Task: estimate the r²SCAN result for La11Co4Ga9 in Cmmm.
Answer: net moment 0.00 μB/atom

Task: estimate the r2SCAN+U result for AuCrO2 in R-3m.
Answer: net moment 0.00 μB/atom

Task: estimate the r2SCAN+rVV10 result for LaIn2PuTe4 in P2/m.
Answer: net moment 0.00 μB/atom

Q: What does r2SCAN+U+rVV10 give for AgCoF6 in P-1?
A: The net moment is 0.00 μB/atom.

Q: What does r2SCAN+rVV10 give for SiC2 in Pbam?
A: The net moment is 0.00 μB/atom.

Q: What does r2SCAN+U give for AgCo2GaF8 in C2/m?
A: The net moment is 0.00 μB/atom.

Q: What does r²SCAN give for BiMoO4 in Cmcm?
A: The net moment is 0.00 μB/atom.

Task: estimate the r²SCAN result for HoIrSi2 in Cmcm (remark: 4f moments left out).
Answer: net moment 0.00 μB/atom

Task: estimate the r²SCAN result for Cu3In5Sb2S6 in I-43m.
Answer: net moment 0.00 μB/atom

Task: estimate the DFT-LDA result for TiOsFeAl in F-43m.
Answer: net moment 0.15 μB/atom

Task: estimate the r²SCAN result for Ce2MgSi2 in P4/mbm (remark: the magnetic order is undecided).
Answer: net moment 0.39 μB/atom

Task: estimate the r2SCAN+rVV10 result for RbAl(SeO4)2 in P-3m1.
Answer: net moment 0.00 μB/atom

Task: estimate the r2SCAN+U result for Cs2LiPuI5 in Cmc21.
Answer: net moment 0.67 μB/atom

Q: What does r2SCAN+rVV10 give for VSbF8 in P-1?
A: The net moment is 0.00 μB/atom.

Task: estimate the r²SCAN result for VFe2B4 in Immm.
Answer: net moment 0.00 μB/atom

Q: What does r²SCAN give for pyrochlore Hg2Ru2O7?
A: The net moment is 0.00 μB/atom.

Task: estimate the r2SCAN+rVV10 result for the (110) surface of Ti2CoZn in P4/mmm (6.3 Å film).
Answer: net moment 0.13 μB/atom

Q: What does r²SCAN give for Y3Cr2N6 in C2/m?
A: The net moment is 0.00 μB/atom.

Task: estimate the r2SCAN+rVV10 result for In2PaCl6 in P21/c.
Answer: net moment 0.00 μB/atom

Q: What does r²SCAN give for Sr3AlSn2 in Pnma?
A: The net moment is 0.00 μB/atom.

When UPSe (I4/mmm) is measured, the saturation moment per atom is 0.3433 μB (5 K, spontaneous moment from easy-axis magnetisation).
Q: What does GGA-PBEsol give for UPSe in P4/nmm?
A: The net moment is 0.67 μB/atom.

Q: What does r²SCAN give for a (001) film of RuInO4 (about 8 Å thick (on the ordered crystal's own axes)) (remark: not the ground state)?
A: The net moment is 0.28 μB/atom.

Q: What does HSE06+D3 give for KAlTe2 in I-42d?
A: The net moment is 0.00 μB/atom.

Task: estimate the r2SCAN+U result for Ag3UBr2Cl6 in C2/m.
Answer: net moment 0.08 μB/atom

Q: What does r2SCAN+rVV10 give for Rb2CeYS4 in P2/m?
A: The net moment is 0.12 μB/atom.

Q: What does r2SCAN+U give for Ca2Mn3F10 in R-3m?
A: The net moment is 0.00 μB/atom.

Task: estimate the DFT-LDA result for Mn6RuPd in Pm-3 (remark: not the ground state).
Answer: net moment 1.72 μB/atom

When MnPtGa (P63/mmc) is measured, the saturation moment per atom is 0.8767 μB (Ni2In type, powder, 4 K, VSM magnetometry).
Task: estimate the r²SCAN result for hexagonal MnPtGa in P6_3/mmc.
Answer: net moment 1.36 μB/atom

Q: What does r²SCAN give for TaFeRh6 in P4/mmm?
A: The net moment is 0.49 μB/atom.

Task: estimate the r²SCAN result for Na2AgF4 in P2_1/c (remark: the magnetic order is undecided).
Answer: net moment 0.14 μB/atom

Q: What does r2SCAN+rVV10 give for Co4Ga3Ge in P4/mmm (+1% uniaxial strain along [110])?
A: The net moment is 0.29 μB/atom.

Q: What does r²SCAN give for TlInS2 in R-3m?
A: The net moment is 0.00 μB/atom.